DFT results

MACE-MPA-0 (machine-learned potential) predicts that NaTlSSe [I2_12_12_1] (remark: doubtful: it relaxed to a cell whose proportions differ from the given one's by over 8%; without LO-TO splitting) has a highest phonon wavenumber at q = 0 (without LO–TO splitting) of 273 1/cm.

As measured, Ag2HgI4 (I-4) has a volume of 36.01 Å³/atom (diffraction). r2SCAN+rVV10 predicts that β-silver tetraiodomercurate has a mean atomic volume of 36.3 Å^3/atom.

r2SCAN+rVV10 gives CsAgZnS2 [Cmme] an energy above the convex hull of 0.0 meV per atom, an energy of cohesion of 3.29 eV/atom and a ρ_calc of 4.80 g/cm^3.

r2SCAN+D3(BJ) gives Ta2ZrSi3C6 [P3m1] an average DOS within approximately ±0.4 eV of the Fermi level of 0.295 states/eV per atom.

r2SCAN+rVV10 predicts that NaSnSb [P6_3mc] has an interband imaginary permittivity ε″ at 0.5 eV of 0.02, an interband imaginary permittivity ε″ at 0.75 eV of 0.29, an interband imaginary permittivity ε″ at 1 eV of 0.39, an interband imaginary permittivity ε″ at 1.25 eV of 0.74, an interband imaginary permittivity ε″ at 1.5 eV of 2.5 and an interband imaginary permittivity ε″ at 2 eV of 11.

Experimentally, unstrained Sr2CuO3 (Immm) has a volume of 14.54 Å³/atom (diffraction). r2SCAN meta-GGA predicts that Sr2CuO3 [Immm] (+3% biaxial strain in the (100) plane) has a mean atomic volume of 15.2 Å^3/atom.

r2SCAN+SOC gives Rb2K2ZnSb2 [R-3m] a VB spin splitting of 0.00 meV, a spin-splitting parameter α of the valence band of 0.00 eV Å, a conduction-electron spin splitting of 0.00 meV and a conduction-band spin-splitting constant α of 0.00 eV Å.

AM05 predicts that Se substituting for C in Mg2C [Fm-3m] (1 in 16) (remark: doubtful: it includes the strain energy of another functional's geometry) has a substitutional energy of -0.67 eV.

r2SCAN+rVV10 predicts that K3Tl2AgCl6 [C2/m] has a centre of gravity of the occupied Ag 4d states with respect to the top of the valence band of -1.23 eV, an occupation n_3p per Cl atom of 5.6 and a centre of gravity of the occupied Cl 3p states with respect to the top of the valence band of -1.85 eV.

r2SCAN+rVV10 gives a (010) slab of beta-NaFeO2-type cadmium germanium nitride a γ_surf of 1.85 J m-2.

r2SCAN+U gives Li2NiNpO6 [P1] a μ_Ni of 1.06 μ_B and a μ_Np of 0.09 μ_B.

r2SCAN+rVV10 gives La3YO [Pm-3m] a bulk modulus of 55 GPa.